With r2SCAN+SOC, we obtain for Cu2 Hf1 S2 Se1 [C2/m] (remark: The undoped crystal's own electrons and holes change the coefficient by 10 μV/K or more up to 10¹⁹ per cm³ at 900 K, and the second set's often at heavier doping and lower temperature too. Those values hang on the gap, and on giving electrons and holes the same relaxation time. r2SCAN usually makes a gap too narrow) an undoped electrical conductivity over relaxation time at 600 K of 0.00091 ×10¹⁸ per Ω m s and an undoped electrical conductivity over relaxation time at 900 K of 0.033 ×10¹⁸ per Ω m s.
With hybrid DFT (HSE06), we obtain for β-Bi2Ti4O11 (+2% biaxial strain in the (001) plane, other dimensions held) a frequency of the lowest Γ-point optical mode (negative values denote imaginary frequencies) of -87.71 cm⁻¹.
Calculations on a film of cubic Al (100) on tetragonal MgGeP2 (110) with r2SCAN+rVV10 (remark: this method failed a lab check: work of separation) yield a work per unit area to separate the interface into two free surfaces of 1.21 J/m².
With r2SCAN+SOC, we obtain for n-type carriers in Ba1 Hf1 O8 V2 [P-3m1] a Seebeck coefficient S at T = 300 K and doping concentration 1e+18 cm⁻³ of -556 μV/K, a Seebeck coefficient S at T = 300 K and doping concentration 1e+19 cm⁻³ of -360 μV/K, a Seebeck coefficient S at T = 300 K and doping concentration 1e+20 cm⁻³ of -185 μV/K and a Seebeck coefficient S at T = 300 K and doping concentration 1e+21 cm⁻³ of -73 μV/K.
Calculations on Sn at the As position (SnAs) in As2 Cd1 [I4122] with r2SCAN+rVV10 with HSE06 band edges (remark: further charges may be stable) yield an acceptor level (0/1-) above Ev of 0.24 eV and an acceptor level (0/1-) below Ec of 0.69 eV.
Calculations on Au2 O4 Sr1 [I41/a] with hybrid DFT (HSE06) yield a formation energy per atom of -1.0 eV/atom.
With revPBE, we obtain for L12 YPt3 [Pm-3m] a formation energy per atom of -1.0 eV/atom. Experiment gives YPt3 (Pm-3m) a formation enthalpy of -348 kJ/mol (by direct synthesis calorimetry).
With DFT (r2SCAN), we obtain for Ca2Pt4Si3As [P-4m2] an avg. Bader vol. (Ca) of 13.1 Å^3, an avg. Bader vol. (Pt) of 24.3 Å^3, an avg. Bader vol. (Si) of 12.9 Å^3 and an avg. Bader vol. (As) of 17.2 Å^3.
Calculations on AlB2N3 [P-4m2] (+1% biaxial strain in the (001) plane) with DFT (PBEsol) yield a strain energy per atom of 2.648 meV/atom and a mean in-plane stress σ∥ (positive = tensile) of 6.046 GPa.
Calculations on In on Ca's site in calcium ferrite-type CaAl2O4 [Pnma] with the study of a defect (r2SCAN, against HSE06's band edges) yield a ΔEf of the defect at midgap under optimal growth conditions for its formation of 1.10 eV.
Calculations on Si3GeTe4I4 [P1] (-0.75% biaxial strain in the (010) plane) with PET-OMat-S+D3(BJ) (machine-learned potential) yield a volume of 34 A^3/atom.
Calculations on Ca2 La3 Rh2 [C2/m] with DFT (r2SCAN) yield a L* (CIELAB colour) of 76, a color coordinate a* of 3, a yellowness (b*) of 3 and a C*ab of 4.
With DFT (PBEsol), we obtain for MgTi4SnC2 [P-6m2] a frequency of the lowest Γ-point optical mode (negative values denote imaginary frequencies) of 74.85 cm⁻¹, a basal-plane resistivity due to electron-phonon scattering at 300 K of 12.93 μΩ cm, a ρph(300 K) along c of 91.81 μΩ cm, a total EPC strength λ of 0.166 and an electron mean free path λ (300 K) of 11.31 nm.
Calculations on the (001) surface of CrB-type SrSi [Cmcm] (top layer SrSi, then SrSi) with DFT (r2SCAN) yield a surface energy γ of 0.6 J/m².
With hybrid DFT (HSE06), we obtain for Ga1 In1 Ti1 Zn1 [Pmmm] a frequency of the lowest Γ-point optical mode (negative values denote imaginary frequencies) of 111.4 cm⁻¹.
Calculations on C16H6Cu2N16 [P21/c] with r2SCAN+rVV10 yield an E(VB) − E(VB−1) in the spin channel of the valence-band maximum of 0.00 eV.